Ti7TaN8 (No. 225)
functional: DFT-r2SCAN
net magnetization: 0.00 Bohr magnetons per atom

Sc5Ge2As (I4/mcm)
functional: DFT-r2SCAN
net magnetization: 0.27 Bohr magnetons per atom

VPt3 (Pm-3m)
functional: r²SCAN+SOC
remark: doubtful
net magnetization: 0.34 Bohr magnetons per atom
observed: saturation moment per atom 0.025 μB (4.2 K, high-field magnetization to 150 kOe)

MnH10C8O12 (No. 2)
functional: r²SCAN+U+rVV10
net magnetization: 0.16 Bohr magnetons per atom

A15 Nb3Al (No. 223)
functional: DFT-HSE06
net magnetization: 0.00 Bohr magnetons per atom

ErHfZnSi2 (No. 59)
functional: DFT-r2SCAN
remark: 4f moments left out
net magnetization: 0.00 Bohr magnetons per atom

Cs2RuClBr5 (No. 107)
functional: HSE12s
net magnetization: 0.22 Bohr magnetons per atom

Hf3Co4Ge2Si2 (No. 71)
functional: DFT-r2SCAN
net magnetization: 0.18 Bohr magnetons per atom

CrRh4CuGa2 (No. 123), under an applied pressure of 10 GPa
functional: DFT-HSE06
net magnetization: 0.00 Bohr magnetons per atom

NaCoTaO4 (No. 1)
functional: r²SCAN+U
remark: the magnetic order is undecided
net magnetization: 0.05 Bohr magnetons per atom

U2Co3Si (P63/mmc)
functional: r²SCAN+SOC
net magnetization: 0.31 Bohr magnetons per atom

Ba4ZnCuO6 (No. 12)
functional: PBEsol+SOC
net magnetization: 0.08 Bohr magnetons per atom

K3Pu2ZrS6 (No. 12)
functional: r²SCAN+rVV10
net magnetization: 0.92 Bohr magnetons per atom

KNaNbBr6 (P-31c)
functional: r²SCAN+rVV10
net magnetization: 0.11 Bohr magnetons per atom

Cu2SbCl6 (No. 5)
functional: r²SCAN+U+rVV10
net magnetization: 0.11 Bohr magnetons per atom

NiAlBO4 (No. 62)
functional: r²SCAN+U
net magnetization: 0.00 Bohr magnetons per atom